a learned potential, on a structure that the potential relaxed and DFT didn't predicts that MgCoSb$_{2}$ (space group Pbcn) has a V$_{MLIP}$ (MLIP-relaxed geometry, not DFT-relaxed) of 20.27 Å^3/atom, an E$_{f}$ (MLIP energy and geometry, not DFT-relaxed) of -0.132 eV per atom and a MLIP energy above competing phases (MLIP-relaxed structure, no DFT relaxation) of 201 meV/atom.

a learned potential, on a structure that the potential relaxed and DFT didn't gives Y$_{2}$BiN (space group P4/nmm) a V$_{MLIP}$ (MLIP-relaxed geometry, not DFT-relaxed) of 22.80 Å^3/atom, an E$_{f}$ (MLIP energy and geometry, not DFT-relaxed) of -1.455 eV per atom and a MLIP energy above competing phases (MLIP-relaxed structure, no DFT relaxation) of 47 meV/atom.

a learned potential, on a structure that the potential relaxed and DFT didn't predicts that YMg2 (space group P42/nmc) has a V$_{MLIP}$ (MLIP-relaxed geometry, not DFT-relaxed) of 26.14 Å^3/atom, an E$_{f}$ (MLIP energy and geometry, not DFT-relaxed) of -0.012 eV per atom and a MLIP energy above competing phases (MLIP-relaxed structure, no DFT relaxation) of 86 meV/atom. In the lab, YMg2 (P63/mmc) shows a volume of 25.47 Å³/atom (diffraction) and a formation enthalpy of -42.61 kJ/mol (calorimetry).

a learned potential, on a structure that the potential relaxed and DFT didn't predicts that KVS$_{3}$ (space group P6$_{3}$/mmc) has a V$_{MLIP}$ (MLIP-relaxed geometry, not DFT-relaxed) of 21.51 Å^3/atom, an E$_{f}$ (MLIP energy and geometry, not DFT-relaxed) of -0.934 eV per atom and a MLIP energy above competing phases (MLIP-relaxed structure, no DFT relaxation) of 154 meV/atom.

a learned potential, on a structure that the potential relaxed and DFT didn't predicts that Ag$_{2}$SiAs$_{2}$ (space group P$\bar{1}$) has a V$_{MLIP}$ (MLIP-relaxed geometry, not DFT-relaxed) of 20.52 Å^3/atom, an E$_{f}$ (MLIP energy and geometry, not DFT-relaxed) of 0.097 eV per atom and a MLIP energy above competing phases (MLIP-relaxed structure, no DFT relaxation) of 152 meV/atom.